Computed values

DFT-r2SCAN run on Na2CaO2 (space group P-3m1, trigonal) finished: net magnetic moment = 0.00 μB/atom
DFT-r2SCAN run on Ni5PdTe8 (space group F-43m, cubic) finished: net magnetic moment = 0.06 μB/atom
r2SCAN+U run on La2NiRhO6 (space group C2/m, monoclinic) finished: net magnetic moment = 0.30 μB/atom
DFT-r2SCAN run on HfNiRu2B (space group P4/mmm, tetragonal) finished: net magnetic moment = 0.19 μB/atom
DFT-r2SCAN run on YMn5Al7 (space group Cm, monoclinic) finished: net magnetic moment = 0.00 μB/atom
DFT-HSE06 run on URhAl (space group P-62m), +2.25% uniaxial strain along [0001], other dimensions held finished: net magnetic moment = 0.76 μB/atom; vs measured: unstrained URhAl (P-62m): saturation moment per atom 0.35 μB (single crystal, 2 K, SQUID magnetometry)
DFT-PBEsol run on Pt4CoAl5 (space group P4/mmm), +4.5% shear strain between [001] and [100] finished: net magnetic moment = 0.07 μB/atom
DFT-r2SCAN run on TlEu(SO4)2 (space group P2/c, monoclinic) finished: net magnetic moment = 0.50 μB/atom
DFT-r2SCAN run on PuB4 (plutonium tetraboride) (space group P4/mbm, tetragonal) finished: net magnetic moment = 0.00 μB/atom
DFT-PBEsol run on SrCo3 (space group R-3m) finished: net magnetic moment = 0.97 μB/atom
LAK run on Cs2IrF6 (cesium hexafluoroiridate(IV)) (space group Fm-3m, cubic) finished: net magnetic moment = 0.11 μB/atom
r2SCANh run on La7BiInAl7O24 (space group P1, triclinic) finished: net magnetic moment = 0.00 μB/atom
DFT-PBEsol run on Ca2CrRh3 (space group R-3m, rhombohedral) finished: net magnetic moment = 0.00 μB/atom
DFT-r2SCAN run on Cr5Os (space group P4/mmm, tetragonal) finished: net magnetic moment = 0.29 μB/atom
rMS-RPBEl run on IrNi5 (space group P-62m, hexagonal), -0.75% biaxial strain in the (0001) plane finished: net magnetic moment = 0.67 μB/atom
AM05+SOC run on HfCo5 (space group F-43m, cubic) finished: net magnetic moment = 1.10 μB/atom